First-principles data

lanthanum zinc aluminum silicide (La2Zn4Al3Si) in P-4m2
functional: r²SCAN
V/N: 19.6 Å³ per atom

C6H8N10O10 in P-1, +0.8% biaxial strain in the (010) plane
functional: HSE06+D3
V/N: 10.2 Å³ per atom
expt.: unstrained C6H8N10O10 (P-1): volume = 10.11 Å³/atom (173 K, diffraction)

intermetallic Ca3Zn4In2 in C2/m
functional: r²SCAN
V/N: 23.0 Å³ per atom

stannite-type CZGS
functional: r²SCAN
V/N: 18.5 Å³ per atom